Laboratory data

- ZnGa6Pb5S15 (Ama2, 108 atoms per cell, 293 K, diffraction): unit-cell volume (experimental) 2482 Å³
- YAl3(BO3)4 (R32, hexagonal axes, 60 atoms per cell, X-ray powder diffraction): unit-cell volume (experimental) 541 Å³
- CaCO3 (R-3c, hexagonal axes, 30 atoms per cell, diffraction): unit-cell volume (experimental) 366.6 Å³
- Li2B4O7 (diomignite, I41cd, Z = 8): unit-cell volume (experimental) 921.8 Å³
- V2NiSe4 (C2/m, Z = 2, diffraction): unit-cell volume (experimental) 243.8 Å³
- BeO (wurtzite, P63mc, Z = 2): unit-cell volume (experimental) 27.59 Å³
- ScPH4O6 (P21/c, 48 atoms per cell, 293 K, diffraction): unit-cell volume (experimental) 493.1 Å³
- Na7In3Se8 (P-1, Z = 2, diffraction): unit-cell volume (experimental) 950.9 Å³
- K5P2Au (P63/mmc, 16 atoms per cell, diffraction): unit-cell volume (experimental) 514.9 Å³
- Zr (β (bcc), Im-3m, 2 atoms per cell, high-temperature phase): unit-cell volume (experimental) 47.44 Å³
- CuC4O2N10H12 (P21/c, Z = 2, 294 K, diffraction): unit-cell volume (experimental) 541.3 Å³
- EuTa2O6 (Pnma, 36 atoms per cell, diffraction): unit-cell volume (experimental) 472.3 Å³
- Cs3ZnI4NO3 (Pnma, Z = 4, diffraction): unit-cell volume (experimental) 1677 Å³
- YSe (Fm-3m, 8 atoms per cell, diffraction): unit-cell volume (experimental) 190.1 Å³
- U5Sb4 (hexagonal, P63/mcm, 18 atoms per cell): unit-cell volume (experimental) 458.9 Å³
- Mn2O3 (D5_3 type, Ia-3, 80 atoms per cell): unit-cell volume (experimental) 838.6 Å³